Researchers measured Hg3As2O8 (P21/c, Z = 4, 298 K, diffraction) and found that its volume of the conventional unit cell is 757.9 Å³, or 14.58 Å³ per atom. Researchers measured PtSb2 (Pa-3, Z = 4) and found that its volume of the conventional unit cell is 265.6 Å³, or 22.13 Å³ per atom. Researchers measured ScS (NaCl type, Fm-3m, Z = 4, 298 K) and found that its volume of the conventional unit cell is 139.8 Å³, or 17.47 Å³ per atom. Researchers measured Ta (bcc, Im-3m, 2 atoms per cell, 85 K, powder X-ray diffraction) and found that its volume of the conventional unit cell is 36.04 Å³, or 18.02 Å³ per atom. When Mg(OH)2 (brucite, P-3m1, Z = 1) is measured, the volume of the conventional unit cell is 40.41 Å³, or 8.08 Å³ per atom. Researchers measured Au5Cd8 (gamma-brass type (D8_2), I-43m, 52 atoms per cell) and found that its volume of the conventional unit cell is 999.4 Å³, or 19.22 Å³ per atom. When AgC4O4NH8S2 (P21/c, 80 atoms per cell, 296 K, diffraction) is measured, the volume of the conventional unit cell is 852.1 Å³, or 10.65 Å³ per atom. Researchers measured Ce5C2Br9 (Pnma, 64 atoms per cell, 293 K, diffraction) and found that its volume of the conventional unit cell is 1812 Å³, or 28.31 Å³ per atom. When VBe12 (I4/mmm, Z = 2, X-ray diffraction) is measured, the volume of the conventional unit cell is 220.1 Å³, or 8.46 Å³ per atom. When SrErCuS3 (Cmcm, Z = 4, 298 K, diffraction) is measured, the volume of the conventional unit cell is 514 Å³, or 21.42 Å³ per atom. When Tl2Mo9S11 (R-3, hexagonal axes, 132 atoms per cell) is measured, the volume of the conventional unit cell is 2649 Å³, or 20.07 Å³ per atom. Researchers measured NaNbF6 (Fm-3m, 32 atoms per cell, powder X-ray diffraction) and found that its volume of the conventional unit cell is 563.6 Å³, or 17.61 Å³ per atom. Researchers measured GdCrO3 (Pnma, 20 atoms per cell, powder, X-ray diffraction) and found that its volume of the conventional unit cell is 223.3 Å³, or 11.17 Å³ per atom. Researchers measured CuFe2O4 (inverse spinel, Fd-3m, 56 atoms per cell) and found that its volume of the conventional unit cell is 588.5 Å³, or 10.51 Å³ per atom. When TbSi2Os2 (I4/mmm, Z = 2, diffraction) is measured, the volume of the conventional unit cell is 166.2 Å³, or 16.62 Å³ per atom. Researchers measured ZrZn2 (MgCu2 type (C15), Fd-3m, 24 atoms per cell) and found that its volume of the conventional unit cell is 404.2 Å³, or 16.84 Å³ per atom. When H13PtC3N3Cl2O (P-1, Z = 2, 200 K, diffraction) is measured, the volume of the conventional unit cell is 465.5 Å³, or 10.12 Å³ per atom. Researchers measured ErFe4Al8 (ThMn12 type, I4/mmm, 26 atoms per cell, X-ray diffraction) and found that its volume of the conventional unit cell is 384.1 Å³, or 14.77 Å³ per atom. When LiPS3 (C2/m, 20 atoms per cell, diffraction) is measured, the volume of the conventional unit cell is 413.4 Å³, or 20.67 Å³ per atom. Researchers measured OsAl (CsCl type, Pm-3m, Z = 1) and found that its volume of the conventional unit cell is 27.14 Å³, or 13.57 Å³ per atom. When GaMo3 (Pm-3n, 8 atoms per cell, 2 K, diffraction) is measured, the volume of the conventional unit cell is 120.4 Å³, or 15.05 Å³ per atom. When BPO4 (tetragonal, I-4, Z = 2, hydrothermally grown) is measured, the volume of the conventional unit cell is 125.2 Å³, or 10.43 Å³ per atom. When PrPdSn (Pnma, Z = 4, powder XRD) is measured, the volume of the conventional unit cell is 279.1 Å³, or 23.26 Å³ per atom. When AlCr2C (H phase, P63/mmc, 8 atoms per cell) is measured, the volume of the conventional unit cell is 90.81 Å³, or 11.35 Å³ per atom.